At the rev-vdW-DF2 level, ZrZnAl2 (Cmmm) shows a calculated band gap Eg of 0.00 eV.
At the DFT-r2SCAN level, LaNi4As2 (R-3m) shows a wavelength of the reflectance dip of 650 nm and a reflectance at the dip of 45 %.
According to DFT-r2SCAN, ScMgGa4 (Immm) has a ⟨V_Bader⟩(Sc) of 12.5 Å³, a ⟨V_Bader⟩(Mg) of 6.3 Å³ and a ⟨V_Bader⟩(Ga) of 21.8 Å³.
At the DFT-HSE06 level, CrAsS3 (Pnma) shows a calculated minimum direct energy gap of 1.76 eV.
According to DFT-r2SCAN, Pd6ZnSi (I4/mmm) has an unscreened Drude plasma frequency ħω_p of 5.68 eV, a minimum unscreened ħω_p over polarizations of 5.63 eV, a plasmonic figure of merit −ε′/ε″ at 633 nm of 0.45, a percentage of solar radiation absorbed by an opaque slab of 34 %, a T_lum (film thickness 10 nm) of 29 % and a width of the photon-energy range with hyperbolic dispersion of 0.00 eV.
At the DFT-HSE06 level, ordered BeTe0.5Se0.5 (I-42d) (elements: Se and Te) shows a ΔE for the lowest-energy Se↔Te site swap of 0.11 eV.
At the SevenNet-l3i5 (machine-learned potential) level, PbGeAs2O8 (C2/m) shows a VRH shear modulus G of 38.67 GPa, a Young's modulus E in the Hill approximation of 95.39 GPa, a Poisson's ratio (Hill) of 0.233, a speed of sound (longitudinal, polycrystalline) of 4.497 km/s, a shear sound speed (polycrystalline) of 2.652 km/s and a Debye temperature (elastic) of 362.7 K.
At the DFT-r2SCAN level, Sr2Ni3PtGe4 (P-4m2) shows an enthalpy of formation of -0.57 eV/atom.
According to DFT-r2SCAN, AgAuO2 (P21/c) has a hull distance of 0.0 meV atom⁻¹, a cohesive energy per atom of 3.22 eV/atom, a D_calc of 9.67 g cm⁻³ and a ΔEf with SOC of -0.245 eV/atom.
According to r²SCAN+rVV10, K2HfReO6 (R-3m) has a bulk modulus K of 116 GPa.
At the a Pourbaix diagram (r²SCAN, with tabulated energies of ions and oxides) level, Mg4Nb2O9 (P-3c1) (pH: 7) shows a ΔG_pbx (pH 7, 1.23 V) of 0.14 eV/atom and a fraction of atoms, not counting oxygen and hydrogen, that pass into solution or the gas phase at pH 7 and a potential of 1.23 V of 67 %.
At the DFT-HSE06 level, Li4NI (R-3m) shows an enthalpy of formation of -0.70 eV/atom.
According to r²SCAN + SOC, holes in Cu6SnWS8 (F-43m) (remark: The undoped crystal's own electrons and holes change the coefficient by 10 μV/K or more up to 10¹⁸ per cm³ at 600 K and up to 10¹⁹ at 900 K, and the second set's often at heavier doping and lower temperature too. Those values hang on the gap, and on giving electrons and holes the same relaxation time. r2SCAN usually makes a gap too narrow. HSE06 gives these bands a gap of 1.60 eV) has a S (600 K, doping 1e+18 cm⁻³) of 712 uV/K, a S (600 K, doping 1e+19 cm⁻³) of 524 uV/K, a S (600 K, doping 1e+20 cm⁻³) of 328 uV/K and a S (600 K, doping 1e+21 cm⁻³) of 147 uV/K.
At the r²SCAN+U level, FeSnWO6 (C2/c) shows a total magnetic moment per atom of 0.00 μ_B/atom.
According to DFT-HSE06, YSc(BO3)2 (R-3) has a calculated minimum direct energy gap of 6.61 eV.
At the rev-vdW-DF2 level, Zr2Ir (I4/mcm) (remark: without LO-TO splitting) shows a top zone-centre optical mode of 205 cm^-1.
According to DFT-r2SCAN, SrLu2O4 (Cmcm) (T = 300 K) has a lattice thermal conductivity κL of an individual 100 nm crystallite along the a axis of 9.6 W/mK, a b-axis lattice thermal conductivity of a single 100 nm grain of 4.8 W/mK and a c-axis κph within one 100 nm crystallite of 3.9 W/mK.
According to PBEsol+DMFT at 600 K with a fixed double counting, Ti6AlC4 (Cmcm) has a smaller of the magnetic-ion shares of the valence and conduction band edge states in DMFT, taken as 0 when no gap exists or a wide band sets it of 0.00 %.
At the HISS level, V2TiMoS8 (Pmm2) shows a highest spin magnetic moment among all atomic sites of 1.359 μB.
According to DFT-HSE06, FeRuPt6 (C2/m) has a calculated band gap Eg of 0.00 eV.
According to DFT-HSE06, Ac5Ge8 (Ama2) has a V/N of 27.8 Å3/atom.
According to r²SCAN+rVV10 with HSE06 band edges, V_O in Ba2OSe (Pmn21) (remark: further charges may be stable) has a FWHM at 300 K of the luminescence from electron capture by a centre of charge +2 of 0.40 eV.
At the DFT-r2SCAN level, La3NPBi (P21/m) shows an average DOS within approximately ±0.4 eV of the Fermi level of 0.101 states/eV per atom.
At the r²SCAN+rVV10 shifted to the HSE06 gap level, Gd(C2O4)Cl·3H2O (P21/c) shows a refractive index at 589 nm for light polarized along b of 1.64, a refractive index at 589 nm for light polarized at 11° to a of 1.67 and a n(589 nm) at 14° from c of 1.69.